{"formula": "CaTi5O11", "sg": "Pnma", "case": "(110) face, outermost layer O, subsurface half a layer of Ti, 3 O, Ti, O, CaO2, Ti, half a layer of Ti, O, 2 O, Ti and O, from the bulk band edges", "xc": "HSE06", "surface electron affinity [eV]": 3.7}
{"formula": "MgAs2O6", "sg": "P-31m", "case": "temp. 600 K", "xc": "r2SCAN", "frequency below which heat is carried in 100 nm grains (50%) [cm-1]": 141, "frequency below which heat is carried in 100 nm grains (90%) [cm-1]": 403}
{"formula": "KIn(C2O4)2·4H2O", "sg": "I4_1/a", "xc": "HSE06", "calculated band gap [eV]": 5.5}
{"formula": "Tl6PbCl8", "sg": "R-3", "xc": "r2SCAN+rVV10", "volume [Å³ per atom]": 31}
{"formula": "FrK2Sc(PO4)2", "sg": "P-3m1", "xc": "r2SCAN", "electron density of states mass [m_e]": 1.8, "effective density of conduction states at 300 K [per cm³]": 5.8e+19, "distance to the next conduction band [eV]": 0.21, "hole mass [m_e]": 3.9, "hole density of states mass [m_e]": 8.4, "effective density of valence states at 300 K [per cm³]": 6.1e+20}
{"formula": "NiCu5Al4", "sg": "P3m1", "case": "In(Al) defect (site 2 of 4), dopant: In, 25%", "xc": "mTASK", "density of states within about 0.4 eV of the Fermi level [states/eV per atom]": 0.416, "spin polarisation near the Fermi level [%]": -28.47}
{"formula": "Hf2Ni3CuGa2", "sg": "P3m1", "xc": "r2SCAN", "shear modulus [GPa]": 84.6, "Young's modulus [GPa]": 217, "Poisson ratio": 0.28, "density [g/cm³]": 10.7, "hydrostatic bulk modulus [GPa]": 166, "universal anisotropy index": 0.05}
{"formula": "Sr4IrZn", "sg": "C2/c", "xc": "r2SCAN", "mean Bader charge (Sr) [e]": 1.07, "mean Bader charge (Ir) [e]": -2.25, "mean Bader charge (Zn) [e]": -2.04}
{"formula": "Mg4PdTl", "sg": "I422", "xc": "HSE06", "density of states within about 0.2 eV of the Fermi level [states/eV per atom]": 0.295, "elastic constant C11 [GPa]": 52.29, "elastic constant C12 [GPa]": 74.51, "elastic constant C13 [GPa]": 31.26, "elastic constant C33 [GPa]": 105.2, "elastic constant C44 [GPa]": 17.11}
{"formula": "Ba3MgPtO6", "sg": "R-3c", "case": "mobile electrons", "xc": "r2SCAN + spin-orbit coupling", "remark": "The electrons are so heavy that they may hop rather than move in bands, which the calculation assumes", "Seebeck coefficient at 900 K (doping 1e+18 per cm³) [μV/K]": -860, "Seebeck coefficient at 900 K (doping 1e+19 per cm³) [μV/K]": -661, "Seebeck coefficient at 900 K (doping 1e+20 per cm³) [μV/K]": -463, "Seebeck coefficient at 900 K (doping 1e+21 per cm³) [μV/K]": -263}
{"formula": "Pu2Rh2In", "sg": "P4/mbm", "case": "uniaxial strain ε = +1.6% along [100]", "xc": "PBEsol", "volume [Å³ per atom]": 20}
{"formula": "MnN", "sg": "I4/mmm", "case": "biaxial ε_∥ = -2%, (100) plane", "experiment": "unstrained MnN (theta-MnN, tetragonally distorted NaCl type, I4/mmm): ordered moment = 3.3 μB (for Mn, 300 K, neutron powder diffraction)", "xc": "r2SCAN", "density of states within about 0.4 eV of the Fermi level [states/eV per atom]": 0.298, "largest spin moment on one atom [μB]": 3.353, "energy relative to the unstrained cell [meV/atom]": 11.27, "mean in-plane stress, positive in tension [GPa]": -10.31}